DFT results

YSc2 (space group R-3m)
functional: DFT-HSE06
atomic volume: 27.9 A^3/atom

ZrCuAu2Te4 (space group #121)
functional: DFT-r2SCAN
atomic volume: 30.4 A^3/atom

In2Nb5Ti4 (space group #12)
functional: DFT-r2SCAN
atomic volume: 18.2 A^3/atom

hexagonal diplatinum silicide
functional: DFT-r2SCAN
atomic volume: 14.6 A^3/atom
expt.: Pt2Si (I4/mmm): volume = 15.49 Å³/atom (diffraction)

MgZn7Sc4Ti8Ta4O40 (space group P2)
functional: DFT-r2SCAN
atomic volume: 12.1 A^3/atom

Sn2Pd (space group #225)
functional: DFT-r2SCAN
atomic volume: 22.7 A^3/atom
expt.: Sn2Pd (I41/acd): volume = 21.37 Å³/atom (diffraction)

ScYSe2O6F2 (space group #6)
functional: SevenNet-0 (machine-learned potential)
atomic volume: 16.0 A^3/atom

Ba3In5 (space group Cmcm)
functional: DFT-r2SCAN
atomic volume: 34.8 A^3/atom

Cu3Al2Ge (space group #166)
functional: DFT-r2SCAN
atomic volume: 13.7 A^3/atom

Pt2Ni2V (space group #12)
functional: DFT-r2SCAN
atomic volume: 12.9 A^3/atom

AgPt3 (space group #187)
functional: WC
atomic volume: 15.5 A^3/atom
expt.: AgPt3 (Pm-3m): volume = 14.83 Å³/atom (diffraction)

Mo5Ta4 (space group #164)
functional: EAM (force field)
atomic volume: 16.6 A^3/atom

ZnMg5 (space group #189)
functional: DFT-PBEsol
atomic volume: 20.6 A^3/atom

La8CSe4S3 (space group #166)
functional: r2SCAN+rVV10
atomic volume: 26.2 A^3/atom

Al2CuSr (space group #63)
functional: DFT-r2SCAN
atomic volume: 21.7 A^3/atom

Mn2BiO6 (space group #162)
functional: r2SCAN+U
atomic volume: 11.1 A^3/atom

PtNi3La2P4 (space group #115)
functional: DFT-r2SCAN
atomic volume: 16.1 A^3/atom

ThSiO4 (space group P21/c)
functional: DFT-r2SCAN
atomic volume: 12.4 A^3/atom
expt.: volume = 12.34 Å³/atom (100 K, diffraction)

SiSn (space group #216), -0.75% biaxial strain parallel to (111)
functional: rMS-RPBEl
atomic volume: 27.3 A^3/atom

MnSbS2Cl (space group #62)
functional: r2SCAN+rVV10
atomic volume: 21.8 A^3/atom

HgLiCsSe2 (space group #119)
functional: rSCAN
atomic volume: 28.9 A^3/atom

Co3Ti5 (space group #123), pressurized to 6 GPa
functional: DFT-r2SCAN
atomic volume: 13.6 A^3/atom

Ra4AsI5 (space group #71)
functional: r2SCAN+rVV10
atomic volume: 49.3 A^3/atom

C6H7N2NaO6 (space group P-1)
functional: r2SCAN+rVV10
atomic volume: 9.7 A^3/atom
expt.: volume = 10.24 Å³/atom (295 K, diffraction)